1. InAu<sub>2</sub>Sb (R-3m, No. 166): HSE12s mean density of states in a window of roughly ±0.2 eV centred on E<sub>F</sub> 0.392 states/eV per atom, ⟨v<sub>F</sub>⟩ 12.19 10⁵ m/s
2. black dioptase (CuSiO<sub>3</sub>) (R-3, No. 148): r²SCAN hole effective mass in the ab plane 15 mₑ, hole eff. mass (c direction) 9.3 mₑ
3. hexagonal AuSn(10-11)/tetragonal CaO<sub>2</sub>(001) interface: r2SCAN+rVV10 shortest nearest-neighbor distance across the interface 1.95 Å, interface dipole 0.50 eV
4. FePt<sub>2</sub>Au (R-3m, No. 166): r²SCAN bulk resistivity times mean free path along the axis where the product is largest 22.3 ×10⁻¹⁶ Ω m²
5. Ir2S3 (Pbcn): r2SCAN+SOC (remark: The undoped crystal's own electrons and holes change the coefficient by 10 μV/K or more up to 10¹⁸ per cm³ at 900 K, and the second set's often at heavier doping and lower temperature too. Those values hang on the gap, and on giving electrons and holes the same relaxation time. r2SCAN usually makes a gap too narrow) Seebeck coefficient along a at zero doping and T = 600 K 87 μV K⁻¹, Seebeck coefficient along a at zero doping and T = 900 K 95 μV K⁻¹, Seebeck tensor component S<sub>cc</sub> at 600 K without doping 199 μV K⁻¹, Seebeck tensor component S<sub>cc</sub> at 900 K without doping 162 μV K⁻¹
6. Cu<sub>2</sub>CdGeTe<sub>3</sub>S (Cm, No. 8), temperature: 300 K: r2SCAN+rVV10 phonon thermal conductivity in the a direction inside one 100 nm grain 2.2 W/(m·K), grain-interior phonon thermal conductivity parallel to b at 100 nm grain size 2.0 W/(m·K), κ<sub>L</sub> along c in a single 100 nm grain 1.8 W/(m·K)
7. Ni2AuSn (Fm-3m): GAM lowest zone-center optical phonon frequency (negative if imaginary) 142.5 1/cm
8. ZrNbAs (I4/mmm, No. 139), ε<sub>biax</sub> = -0.8% in the (001) plane: HSE lowest zone-center optical phonon frequency (negative if imaginary) 118.9 1/cm
9. Zr<sub>6</sub>AlTe<sub>2</sub> (P-62m, No. 189): r²SCAN average volume per atom 22.1 Å³ per atom
10. InGaO3 (Pnma), no spin: r2SCAN+U formation energy from the elements -2.00 eV per atom
11. MgCu<sub>2</sub>F<sub>12</sub> (P-4m2, No. 115): SevenNet-l3i5+D3(BJ) (machine-learned potential) formation energy from the elements -1.27 eV per atom
12. Fe6AlGe (P4/mmm): r²SCAN magnetisation μ<sub>0M</sub> 1.77 T, spin polarization P at the Fermi energy 26 %
13. CsTaNiS<sub>3</sub> (P2<sub>1</sub>/m, No. 11): r²SCAN plasma frequency ω<sub>p</sub> 0.41 eV, square root of the mean-square Fermi velocity 1.62 ×10⁵ m/s, λ × ρ<sub>0</sub> 577 ×10⁻¹⁶ Ω m², minimum plasma energy ħω_p 0.13 eV, plasma frequency along the direction where it is highest 0.61 eV, ρ<sub>0λ</sub> along the best axis 288 ×10⁻¹⁶ Ω m²
14. Ca<sub>2</sub>FeBiO<sub>6</sub> (C2/m, No. 12): r²SCAN (remark: not the ground state) average volume per atom 12.6 Å³ per atom
15. Co<sub>2</sub>MnSn (Fm-3m, No. 225): HSE (remark: doubtful) average volume per atom 15.0 Å³ per atom [expt.: volume 13.57 Å³/atom (diffraction)]
16. SrHfN<sub>2</sub> (P4/nmm, No. 129): r²SCAN F<sub>vib</sub> including zero-point energy at 50 K 56 meV/atom, F<sub>vib</sub> including zero-point energy at 100 K 53 meV/atom, F<sub>vib</sub> including zero-point energy at 200 K 40 meV/atom, F<sub>vib</sub> including zero-point energy at 298 K 18 meV/atom, F<sub>vib</sub> including zero-point energy at 600 K -88 meV/atom, F<sub>vib</sub> including zero-point energy at 1000 K -284 meV/atom
17. Mg<sub>3</sub>TaIr<sub>4</sub> (P4/mmm, No. 123): HSE mean density of states in a window of roughly ±0.2 eV centred on E<sub>F</sub> 0.172 states/eV per atom
18. KH (Fm-3m), H vacancy: HSE (0/+) defect level above the top of the valence band 2.87 eV, (0/+) defect level below the bottom of the conduction band 1.63 eV, (-/0) defect level above the top of the valence band 4.31 eV, (-/0) defect level below the bottom of the conduction band 0.19 eV
19. 4H hexagonal Ag, +2% (0001) biaxial strain, out-of-plane dimension fixed: HSE theoretical bandgap energy 0.00 eV [expt.: unstrained Ag (Fm-3m): band gap 0 eV (a metal, no gap)]
20. MgNb2S4 (Pnnm): r²SCAN hole eff. mass (c direction) 0.48 mₑ, hole effective mass along the b axis 0.59 mₑ, effective hole mass parallel to a 0.60 mₑ
21. MnTe<sub>2</sub> (Pnnm, No. 58): HSE theoretical bandgap energy 0.00 eV
22. Ru2Ni2GeSi (P4mm): rev-vdW-DF2 average volume per atom 12.7 Å³ per atom
23. Cs<sub>2</sub>La<sub>3</sub>Th<sub>3</sub>Ge<sub>5</sub>Se<sub>7</sub> (P1, No. 1): GGA-PBEsol magnetic moment per atom 0.00 μ_B/atom
24. Li<sub>2</sub>PtIn (F-43m, No. 216): PBEsol+SOC EPC constant λ 0.39, relative contribution of the three lowest phonon branches to λ 62 %, critical temperature for superconductivity 0.13 K, anisotropic superconducting transition temperature 0.15 K, critical temperature T<sub>c</sub> estimated with McMillan's equation 0.18 K, T<sub>c</sub>^AD 0.18 K